Task: estimate the Meep, on r2SCAN result for Bi3Al2GaInAs (No. 8) (gap: HSE06).
Answer: reticle-induced offset in best focus between two pitches 15.0 nm and contrast for dense lines and spaces on the mask 92.8 %

Q: What does r2SCAN+rVV10 give for the C(0001) (P6_3/mmc)/Y6WO12(10-11) (R-3) interface?
A: The d_min (film–substrate) is 2.99 angstrom and the dipole potential step across the interface is -0.48 eV.

Q: What does HSE06+D3 give for a freestanding sheet of ZrTeSe4 (No. 12) (layer count 2)?
A: The calculated E_g (direct) is 1.298 eV.

Q: What does HSE06 + SOC give for mobile holes (h⁺) in Au2PtF6 (No. 14)?
A: The maximum power factor divided by relaxation time at room temperature is 24 ×10¹⁰ W/(m K² s), the maximum power factor divided by relaxation time at 600 K is 48 ×10¹⁰ W/(m K² s) and the maximum power factor divided by relaxation time at 900 K is 62 ×10¹⁰ W/(m K² s).

Q: What does r2SCAN meta-GGA give for PuLiRbO3 (No. 11)?
A: The formation energy relative to the convex hull is 19 meV per atom, the cohesive energy per atom is 4.97 eV/atom, the density is 6.31 g/cm3 and the formation enthalpy with spin-orbit coupling is -2.644 eV/atom.

Q: What does r2SCAN+rVV10 give for a GeBr2F10(001) slab (No. 14) (half a plane of F termination above half a plane of F, Br, F, F, half a plane of F, F, Ge, F, half a plane of F and F)?
A: The direction-averaged surface stress (tensile positive) is 0.1 N/m.

Task: estimate the r2SCAN meta-GGA result for Pd3Ru3Nb2 (No. 47).
Answer: DOS at the Fermi level 0.67 per eV per atom

Task: estimate the HSE06 hybrid DFT result for TiBaS3 (No. 167).
Answer: cell volume per atom 22.1 Å³/atom
In the lab, TiBaS3 (P63/mmc) shows a volume of 22.92 Å³/atom (diffraction).

Q: What does r2SCAN meta-GGA give for Ga4AgCa5 (No. 123)?
A: The reflectance at 450 nm is 51 %, the reflectance at 550 nm is 65 %, the reflectance at 633 nm is 71 % and the reflectance at 650 nm is 72 %.

Q: What does r2SCAN+rVV10 on a learned potential's paths give for Te_i diffusion in CdMgTe2 (No. 26) (path: the easiest that leads in all three directions)?
A: The E_m (3D) is 0.52 eV.

Q: What does r2SCAN + SOC give for antifluorite PtK2Cl6 (No. 225)?
A: The spin-orbit-induced spin splitting in the valence band is 0.00 meV, the coefficient α of the SOC-induced valence-band spin splitting is 0.00 eV Å, the conduction-electron spin splitting is 0.00 meV and the linear spin-splitting coefficient of the conduction band is 0.00 eV Å.

Task: estimate the r2SCAN + SOC result for VCdRbCl6 (No. 5).
Answer: orbital moment μ_L of V for b-axis magnetisation -0.035 μB

Task: estimate the GGA-PBEsol result for CdMnSe2 (No. 187) (m/n superlattice, m = 4, n = 4) (remark: not the ground state).
Answer: density 6.690 g/cm3, mean nearest-neighbour (NN) spacing 2.695 angstrom, unit-cell parameter a 3.883 angstrom, cell parameter along the c axis 24.74 angstrom, average distance between Cd and its 6 nearest neighbours 2.817 angstrom and average distance between Mn and its 6 nearest neighbours 2.636 angstrom

Task: estimate the r2SCAN+rVV10 result for BiZnSr2As (No. 11).
Answer: Bi quadrupolar coupling constant C_Q (absolute value) 177 MHz, highest pure quadrupole resonance frequency of bismuth 26.9 MHz, electric field gradient (EFG) V_zz at arsenic nuclei 9.27 ×10²¹ V/m², η of the EFG at As 0.91, As quadrupolar coupling constant C_Q (absolute value) 69.7 MHz and highest pure quadrupole resonance frequency of arsenic 39.3 MHz

Q: What does r2SCAN meta-GGA give for B (Pnnm)?
A: The conduction-band effective mass is 0.52 m₀.
In the lab, B (β-rhombohedral, R-3m) shows an electron mass of 4.5 m_e.

Task: estimate the r2SCAN meta-GGA result for InCu2Ba2 (No. 65).
Answer: DOS at the Fermi level 0.62 per eV per atom